First-principles data

compound	space group	case	method	volume [Å³/atom]	experiment
LaPd5Ge2	Immm	-	DFT (r2SCAN)	17.7	-
Ac3Ni2ScO9	P-3m1	-	r2SCAN+U	12.4	-
TaWIr6	P4/mmm	-	DFT (PBEsol)	14.5	-
rhombohedral BiI3	R-3	-	SCAN	45.3	volume 42.23 Å³/atom (diffraction)
BaCu2TiS4	I222	at 3 GPa	N12	20.7	-
fergusonite lanthanum orthoniobate	C2/c	-	WC	13.7	volume 13.85 Å³/atom (diffraction)
Sn3Si5Ge8	R3m	-	DFT (r2SCAN)	24.0	-
AgInSiS4	I-4	-	PET-OMat-S (machine-learned potential)	23.4	-
K2ThCl8	C2/m	-	r2SCAN+rVV10	33.6	-
Ba4Zr3O10	I4/mmm	at 4 GPa	DFT (r2SCAN)	15.3	-
Y3Ir2Cu	P4/mmm	-	r2SCAN+D3(BJ)-ATM	20.1	-
barium hydride chloride (BaHCl)	P4/nmm	-	r2SCAN+rVV10	22.9	volume 23.29 Å³/atom (diffraction)
TaW3	P4/mmm	-	hybrid DFT (HSE06)	16.2	-
VMo2S4	C2/m	-	DFT (r2SCAN)	16.5	volume 16.03 Å³/atom (diffraction)
marcasite-type nickel diselenide	-	-	DFT (r2SCAN)	18.7	NiSe2 (Pa-3): volume 17.65 Å³/atom (diffraction)
Ti5Ta	P-62m	-	EAM (force field)	17.8	-
LiBa4Bi3O12	Im-3m	-1% uniaxial strain along [111]	hybrid DFT (HSE06)	15.2	-
CsNa2Pb2Br7	I4/mmm	-	r2SCAN+rVV10	34.3	-
TaVNi6	Pmm2	+1.2% biaxial strain in the (010) plane	SOGGA	11.4	-
ErAu4	I4/m	-	DFT (PBEsol)	18.5	-
LiAgAt2	P3m1	-	r2SCAN+rVV10	36.5	-
SrLi2SiTe4	I222	-	DFT (PBEsol)	29.0	-
SrSeF6	C2/m	-	DFT (r2SCAN)	18.7	-
LiPbInO4	Imma	-	hybrid DFT (HSE06)	13.5	-